DFT results

At the r2SCAN+rVV10 level, BiSc<sub>4</sub>Te<sub>3</sub> (Cmmm) shows a first-neighbor distance r(Sc–Te) of 2.94 Å and a first-neighbor distance r(Bi–Sc) of 2.95 Å.
At the r2SCAN level, SrPtCuAs<sub>2</sub> (P4/nmm) shows a bulk modulus B<sub>0</sub> of 95 GPa.
At the r2SCAN level, Ti<sub>4</sub>MnGaAl<sub>2</sub> (P4/mmm) shows a magnetic moment per atom of 0.0 μB/atom.
According to r2SCAN+rVV10, a (100)-oriented Zn<sub>5</sub>S<sub>2</sub>SeTe<sub>2</sub> surface (I-4m2) (thickness t = 8.1 Å) has a surface ionization energy of 5.4 eV.
At the r2SCAN level, ScPt<sub>2</sub>Ga<sub>7</sub> (I4/mmm) shows an elastic tensor component C<sub>11</sub> of 177 GPa, an elastic tensor component C<sub>12</sub> of 49.8 GPa, an elastic tensor component C<sub>13</sub> of 89.9 GPa, an elastic tensor component C<sub>33</sub> of 176 GPa, an elastic tensor component C<sub>44</sub> of 50.5 GPa and an elastic tensor component C<sub>66</sub> of 32.0 GPa.
According to r2SCAN with HSE06 band edges, a Sm dopant on a Cd site (Sm<sub>Cd</sub>) in CdGa<sub>4</sub>P<sub>4</sub>S (R3m) (at the allowed chemical potentials that minimize its formation energy) has a formation energy in the +1 charge state with the Fermi level at the valence band maximum of 0.78 eV and a formation energy in the 0 charge state with the Fermi level at the valence band maximum of 3.12 eV.
According to AM05, wolframite-type indium orthotantalate has an aggregate shear modulus of 70.8 GPa, an isotropic Young's modulus of 188 GPa, a Poisson's ratio of a randomly oriented polycrystal of 0.324, an elastic stiffness c11 of 254 GPa, an elastic stiffness c12 of 147 GPa and an elastic stiffness c13 of 145 GPa.
According to r2SCAN+U, Sr3YCrO6 (R-3c) has an effective mass of holes in the a–b plane of 12 m0 and a c-axis hole effective mass of 11 m0.
According to r2SCAN+rVV10, an IrO<sub>2</sub> (101)/IrF<sub>3</sub> (11-20) stack has a shortest interatomic distance across the interface of 1.99 Å.
When SrRuO3 (Pnma) is measured, the volume is 12.08 Å³/atom (diffraction). At the r2SCAN level, monostrontium ruthenate (SrRuO<sub>3</sub>) (C222<sub>1</sub>) shows an atomic volume of 13 Å3/atom.
At the r2SCAN + SOC level, electrons in CuBS2 (P21) (remark: The undoped crystal's own electrons and holes change the coefficient by 10 μV/K or more up to 10¹⁸ per cm³ at 900 K, and the second set's often at heavier doping and lower temperature too. Those values hang on the gap, and on giving electrons and holes the same relaxation time. r2SCAN usually makes a gap too narrow. HSE06 gives these bands a gap of 1.96 eV) shows a highest power factor normalised by the relaxation time at room temperature of 14 ×10¹⁰ W/(m K² s), a highest power factor normalised by the relaxation time at 600 K of 31 ×10¹⁰ W/(m K² s) and a highest power factor normalised by the relaxation time at 900 K of 43 ×10¹⁰ W/(m K² s).
At the r2SCAN+rVV10 level, PaZrI<sub>6</sub> (P-31m) shows a largest sphere-integrated spin magnetisation of 1.28 Bohr magnetons.
At the r2SCAN level, ScTi<sub>2</sub>Mn<sub>9</sub> (R-3m) shows a N(E<sub>F</sub>) of 0.50 per eV per atom.
At the r2SCAN level, Y<sub>6</sub>Ge<sub>4</sub>SiTe (Cmcm) shows a weighted surface energy of the Wulff shape of 0.40 J/m2, a Wulff area ratio A<sub>hkl</sub>/A<sub>total</sub> for the dominant form of 70 %, a degree of flatness of the equilibrium particle shape of 4.55, an elongation of the Wulff shape of 1.14, a Wadell sphericity of the Wulff polyhedron of 0.62 and an energy of formation for a particle 5 nanometres in size of -0.941 eV atom⁻¹.
At the PBEsol level, Ta<sub>2</sub>IrNi<sub>8</sub> (C2/m) shows a lowest ω<sub>opt</sub>(Γ) (< 0 if imaginary) of 109.8 1/cm.
At the PBEsol level, a neutral missing O atom (v<sub>O</sub>) in cubic Mn<sub>7</sub>CdO<sub>12</sub> (40-atom cell, μ<sub>i</sub> = μ<sub>i</sub>(pure element)) shows a formation energy E<sub>f</sub> of 3.9 eV.
At the r2SCAN and r2SCAN+rVV10 level, ZnGa<sub>2</sub>Te<sub>3</sub>S (P1) (remark: signs depend on the cell's orientation) shows a r<sub>43</sub> of 0.94 pm/V, a r<sub>31</sub> of 0.84 pm/V, a r<sub>53</sub> of 0.71 pm/V, a r<sub>42</sub> of 0.62 pm/V, a r<sub>32</sub> of 0.55 pm/V and a r<sub>61</sub> of -0.54 pm/V.
According to r2SCAN, the 119Sn Mössbauer spectrum of YCu<sub>9</sub>Sn<sub>2</sub> (P4/mbm) has a Sn Mössbauer isomer shift with respect to CaSnO<sub>3</sub> or SnO<sub>2</sub> of 1.51 mm/s, a Mössbauer quadrupole splitting of tin of 0.66 mm/s, an electric field gradient V<sub>zz</sub> at Sn of -7.72 ×10²¹ V/m² and an EFG asymmetry parameter η at the Sn site of 0.44.
According to r2SCAN + SOC, C<sub>8</sub>H<sub>16</sub>Br<sub>4</sub>S<sub>4</sub>Sn (Cmcm) has a valence-band spin splitting of 0.00 meV, a valence-band linear Rashba/Dresselhaus spin-splitting coefficient of 0.00 eV Å, an energy separation of the spin-split conduction bands of 0.00 meV and a spin-splitting parameter α of the conduction band of 0.00 eV Å.
According to r2SCAN+rVV10, Na<sub>3</sub>La<sub>2</sub>ScSe<sub>6</sub> (C2/m) has a m<sub>h</sub>* (5° from c*) of 1.0 m0, a hole effective mass along b of 1.6 m0 and an effective hole mass along a direction 5° from the a axis of 1.7 m0.
At the DD-RSH-CAM level, Rb<sub>2</sub>PdH<sub>6</sub> (Fm-3m) shows a computed E<sub>g</sub>^dir of 6.321 eV.
According to r2SCAN, yttrium orthoscandate (YScO<sub>3</sub>) (R-3) has a modulus of rigidity (G) of 73 GPa and a Young's modulus of 191 GPa.
According to r2SCAN+rVV10 shifted to the HSE06 gap, Tl<sub>2</sub>HgBr<sub>8</sub> (C2/m) has a computed blueshift of the absorption onset from the bandgap of 0.15 eV, a direct-transition absorption onset at α = 10 × 10⁴ cm⁻¹ of 3.05 eV, an optical absorption coefficient for vertical transitions at a wavelength of 589 nm of 0.00 per μm and a photovoltaic efficiency limit of a 0.5 μm film from direct optical transitions of 14.6 %.
According to r2SCAN, La<sub>6</sub>ZnIn (I4/mmm) has an electric field gradient V<sub>zz</sub> at Zn of -2.51 ×10²¹ V/m², an EFG asymmetry parameter η at the Zn site of 0.00, an unsigned quadrupole coupling constant (QCC) of Zn of 7.42 MHz, a highest-frequency Zn NQR line of 2.23 MHz, an electric field gradient V<sub>zz</sub> at In of -3.04 ×10²¹ V/m² and an EFG asymmetry parameter η at the In site of 0.00.
According to r2SCAN + SOC, CdBe<sub>4</sub>Te<sub>5</sub> (I-4m2) has an intrinsic electrical conductivity divided by the relaxation time at 900 K of 4e-05 ×10¹⁸ per Ω m s.
According to r2SCAN, calcium iridate (CaIrO<sub>3</sub>) (P2<sub>1</sub>/c) has a weighted surface energy of the Wulff shape of 1.17 J/m2, a Wulff area ratio A<sub>hkl</sub>/A<sub>total</sub> for the dominant form of 34 %, a degree of flatness of the equilibrium particle shape of 1.14, an elongation of the Wulff shape of 1.44, a Wadell sphericity of the Wulff polyhedron of 0.90 and an energy of formation for a particle 5 nanometres in size of -1.742 eV atom⁻¹.
At the r2SCAN+rVV10 level, AuAlTe<sub>2</sub> (P4<sub>2</sub>/m) shows an electron effective mass for density of states calculations of 1.0 m0, a conduction band effective density of states N<sub>c</sub> at room temperature of 2.6e+19 per cm³, a CB1–CB2 separation of 0.41 eV, an effective mass of holes of 0.64 m0, a m*<sub>DOS</sub>,h of 1.2 m0 and an effective density of states for holes at room temperature of 3.3e+19 per cm³.
According to r2SCAN + SOC, conduction electrons in Ag<sub>2</sub>As<sub>3</sub> (C2/m) (remark: The undoped crystal's own electrons and holes change the coefficient by 10 μV/K or more up to 10¹⁹ per cm³ at 600 K and up to 10¹⁹ at 900 K, and the second set's often at heavier doping and lower temperature too. Those values hang on the gap, and on giving electrons and holes the same relaxation time. r2SCAN usually makes a gap too narrow. HSE06 gives these bands a gap of 0.75 eV) has a thermopower S with 1e+18 carriers/cm³ at room temperature of -459 uV/K, a thermopower S with 1e+19 carriers/cm³ at room temperature of -264 uV/K, a thermopower S with 1e+20 carriers/cm³ at room temperature of -95 uV/K and a thermopower S with 1e+21 carriers/cm³ at room temperature of -24 uV/K.
According to MACE-MPA-0 (machine-learned potential), Al<sub>3</sub>B<sub>2</sub>P<sub>3</sub>As<sub>2</sub> (R3m) (+1.5% (0001) biaxial strain, out-of-plane dimension fixed) has a lowest ω<sub>opt</sub>(Γ) (< 0 if imaginary) of 66.28 1/cm.
At the r2SCAN level, Mg<sub>2</sub>ZnTeO<sub>6</sub> (R3) (remark: signs depend on the cell's orientation) shows a piezoelectric stress coefficient e<sub>11</sub> of -0.27 C/m2, a piezoelectric stress coefficient e<sub>14</sub> of 0.12 C/m2, a piezoelectric stress coefficient e<sub>15</sub> of 0.44 C/m2, a piezoelectric stress coefficient e<sub>22</sub> of 0.26 C/m2, a piezoelectric stress coefficient e<sub>31</sub> of 0.57 C/m2 and a piezoelectric stress coefficient e<sub>33</sub> of 1.05 C/m2.
At the PBEsol+SOC level, CoFe<sub>7</sub> (Fm-3m) (remark: doubtful) shows a density of states within about 0.2 eV of the Fermi energy of 1.465 states/eV per atom, a maximum local spin moment of 1.593 Bohr magnetons and a highest atom-resolved orbital moment m<sub>L</sub> in absolute value of 0.045 Bohr magnetons.
At the GAM level, a neutral missing Au atom (v<sub>Au</sub>) in PdAu<sub>2</sub>Al<sub>6</sub> (C2/m) (45-atom cell, μ<sub>i</sub> = μ<sub>i</sub>(pure element)) (remark: doubtful: it includes the strain energy of another functional's geometry) shows a formation energy E<sub>f</sub> of 1.9 eV.